With r2SCAN, we obtain for the (001) surface of Cu2Te [P-3m1] a surface energy of 0.05 J m⁻².
Calculations on PdYF5 [No. 2] with r2SCAN yield an optical dielectric constant of 2.46, an ionic part of the relative permittivity of 4.04, an optical index n of 1.57, a birefringence Δn of 0.153, a below-gap reflectance of 0.049 and an α_e of 8.98 Å³ per formula unit.
Calculations on C6H16B2Cl4N2 [No. 2] (+4.5% equibiaxial strain in (001), other strain components zero) with r²SCAN+D3(BJ)-ATM yield a calculated bandgap energy of 6.39 eV.
In experiments on Li2AgAl (F-43m), the volume is 16.00 Å³/atom (diffraction). Calculations on Li2AgAl [F-43m] with optPBE-vdW yield a V/N of 15.8 Å3/atom.
With r2SCAN, we obtain for Ag2IrBa5 [No. 15] a partial DOS of Ba 5d states at E_F per eV and Ba atom of 0.59, a partial DOS of Ir 5d states at E_F per eV and Ir atom of 0.12 and a partial DOS of Ag 4d states at E_F per eV and Ag atom of 0.015.
Calculations on Co4RhZr [No. 216] with r2SCAN yield a net spin moment of 1.19 μB/atom.
Calculations on InGaAs2 [I-42d] with r²SCAN with spin–orbit coupling (remark: The undoped crystal's own electrons and holes change the coefficient by 10 μV/K or more up to 10¹⁸ per cm³ at 600 K and up to 10¹⁹ at 900 K, and the second set's often at heavier doping and lower temperature too. Those values, of which some even have their sign reversed, hang on the gap, and on giving electrons and holes the same relaxation time. r2SCAN usually makes a gap too narrow. HSE06 gives these bands a gap of 0.80 eV) yield a Seebeck tensor component S_aa at room temperature without doping of -602 uV/K, a Seebeck tensor component S_aa at 600 K without doping of -288 uV/K, a Seebeck tensor component S_aa at 900 K without doping of -186 uV/K, an undoped thermopower at room temperature with ∇T along c of -599 uV/K, an undoped thermopower at 600 K with ∇T along c of -285 uV/K and an undoped thermopower at 900 K with ∇T along c of -184 uV/K.
Calculations on Sr(OH)2 [Pnma] with r2SCAN yield an RMS atomic displacement (Sr, a axis, 298 K) of 0.097 angstrom, an RMS atomic displacement (Sr, b axis, 298 K) of 0.094 angstrom, a √⟨u_c²⟩ of Sr at 298 K of 0.094 angstrom, an RMS atomic displacement (O, a axis, 298 K) of 0.112 angstrom, an RMS atomic displacement (O, b axis, 298 K) of 0.120 angstrom and a √⟨u_c²⟩ of O at 298 K of 0.107 angstrom.
With r2SCAN, we obtain for In3Pt4Ba2Ge [No. 115] a Fermi-level density of states of 0.48 per eV per atom.
With TM, we obtain for SnPd2Ag3 [No. 5] an average DOS within approximately ±0.2 eV of the Fermi level of 0.351 states/eV per atom.
Calculations on Ni2NdSbO6 [No. 12] with r²SCAN+U+rVV10 (remark: 4f levels left out) yield a calculated E_g (direct) of 3.23 eV.
Calculations on C12H18Au2CuN6 [No. 4] with r²SCAN+rVV10 yield an electron density-of-states effective mass of 19 m0, a N_C (300 K) of 2e+21 cm^-3, an energy offset of the next same-spin conduction band of 1.29 eV, a hole density-of-states effective mass of 19 m0, an effective valence band density of states (300 K) of 2e+21 cm^-3 and a splitting between the top valence band and the next same-spin band of 0.02 eV.